First-principles data

With r2SCAN, we obtain for Li2RhBeP2 (space group P-4m2) a V/N of 13.6 Å3/atom.

With Vashishta (force field), we obtain for zincblende InP (under uniaxial strain of -2.25% in the [001] direction) a V/N of 25.1 Å3/atom. Experimentally, unstrained InP (F-43m) has a volume of 25.27 Å³/atom (diffraction).

Calculations on NbCu (space group I4₁/amd) with WC yield a near-Fermi-level density of states (DOS, window half-width ≈ 0.2 eV) of 1.092 states/eV per atom and a mean Fermi velocity ⟨vF⟩ of 2.872 10⁵ m/s.

With HSE06, we obtain for AuCrTeSe (space group R3m) a formation energy from the elements of -0.46 eV/atom.

Calculations on ZrAl₃SiC₄ (space group P3m1) with r2SCAN yield a mass density of 4.03 g/cm³, an energy relative to competing phases of 91 meV/atom, a cohesive energy per atom of 6.07 eV/atom and a DOS(EF) of 0.11 per eV per atom.

Calculations on SiAs2O7 (space group P63/m) with r2SCAN yield a mass density of 3.75 g/cm³, an energy relative to competing phases of 49 meV/atom and a cohesive energy per atom of 4.73 eV/atom.

Calculations on LiH5TeO6 (space group P1) with r2SCAN yield a mass density of 3.64 g/cm³, an energy relative to competing phases of 15 meV/atom and a cohesive energy per atom of 3.70 eV/atom.

With r2SCAN, we obtain for LuNi₄P₂ (space group P4₂/mnm) an integrated solar absorptance A_sol of an optically flat surface of 42 %, a plasmonic quality factor −ε1/ε2 at 633 nm of 0.27, a spectral reflectance at 633 nm of 53 %, a reflectance contrast between polarisations at 633 nm of 9 points, an Ep,mid/Ep,max of the three principal plasma energies of 0.81 and a T_vis (daylight, 10 nm thick film) of 36 %.

With r2SCAN, we obtain for Cs₂AgAuO₂ (space group C2/m) a mass density of 5.50 g/cm³ and a cohesive energy per atom of 3.11 eV/atom.

Calculations on CsBeH3 (space group Pnma) with HSE06 yield a calculated direct gap Eg^dir of 5.29 eV.

Calculations on ZnBe2N2 (space group Imm2) with r2SCAN yield a formation energy from the elements of -0.71 eV/atom.

Calculations on NaMnSiO4 (space group Pnma) with r2SCAN+U+rVV10 yield a mass density of 3.83 g/cm³ and an energy relative to competing phases of 28 meV/atom.

Calculations on ordered LiMg₀.₅Zn₀.₅ (space group Fm3̄m) with r2SCAN yield a net magnetization of 0.00 μB per atom.

Calculations on Fe₈H₃ (space group Pbam) with PBEsol yield a max. atomic moment of 0.93 μ_B, a magnetisation μ0M of 0.00 T and a magnitude of the spin polarization at the Fermi level of 0.0 %.

Calculations on BaCd₂P₂ (space group P3̄m1) with PBEsol yield a V/N of 24.8 Å3/atom.

With PBE, we obtain for Li6F5Br (space group P2/m) (at 4 GPa) a calculated VBM–CBM gap of 3.63 eV.

With PBEsol, we obtain for TaGa3 (space group Pm-3m) a lowest Γ-point phonon frequency excluding acoustic modes (imaginary reported as negative) of 98.19 cm-1.

With optB88-vdW, we obtain for S on the C site (S_C) (site 2 of 2) in Ta₂NbC₃ (space group C2/m) (1 in every 15 substituted) a near-Fermi-level density of states (DOS, window half-width ≈ 0.4 eV) of 0.347 states/eV per atom.

With r2SCAN, we obtain for Li₃AlP₂ (space group I4̄2d) a mass density of 1.89 g/cm³, an energy relative to competing phases of 8 meV/atom and a cohesive energy per atom of 3.37 eV/atom. In the lab, Li3AlP2 (orthorhombic) shows a density of 1.9 g/cm³.

Calculations on PbMoTeO₆ (space group P4̄2₁m) with HSE06 yield a calculated VBM–CBM gap of 3.38 eV.

Calculations on Pd₄PtAlI₂ (space group I4/mmm) with r2SCAN+rVV10 yield a mass density of 9.21 g/cm³, an energy relative to competing phases of 8 meV/atom, a cohesive energy per atom of 4.24 eV/atom and a DOS(EF) of 0.26 per eV per atom.

With LDA, we obtain for SrPd2Si2 (space group I4/mmm) (on the lattice of SrAg2Si2) a near-Fermi-level density of states (DOS, window half-width ≈ 0.2 eV) of 0.536 states/eV per atom.

With LDA, we obtain for NiAl (space group R3̄m) (remark: doubtful) a mean Fermi velocity ⟨vF⟩ of 4.308 10⁵ m/s.

Calculations on KCu₂Se₂ (space group I4/mmm) with PBEsol yield a V/N of 20.7 Å3/atom. When KCu2Se2 (Fmmm) is measured, the volume is 21.91 Å³/atom (diffraction).

With r2SCANh, we obtain for Ra₂SnO₄ (space group I4/mmm) a formation energy from the elements of -2.49 eV/atom.

With PBE, we obtain for BiVO₄ (space group I4/mcm) a net magnetization of 0.00 μB per atom.

With r2SCAN+U, we obtain for Cs₂NaCeF₆ (space group R3̄m) a formation energy from the elements of -3.53 eV/atom.

With r2SCAN, we obtain for LaPd2As2 (space group P4/nmm) a formation energy from the elements of -1.01 eV/atom.

Calculations on Ba₃PdGa₅ (space group P6̄2m) with PBEsol yield a mass density of 5.86 g/cm³ and a DOS(EF) of 0.91 per eV per atom.

Calculations on BaFBr (space group F4̄3m) (external pressure of 4 GPa) with SevenNet-0+D3(BJ) (machine-learned potential) yield a lowest Γ-point phonon frequency excluding acoustic modes (imaginary reported as negative) of 102.0 cm-1.

With r2SCAN, we obtain for CsTa(BO₃)₂ (space group R3̄m) an ε(0) of 9.5.

Calculations on Nb3Re (space group Fm-3m) with PBEsol yield a ρ(300 K) for 8 nm × 8 nm wire of 14.3 uOhm cm.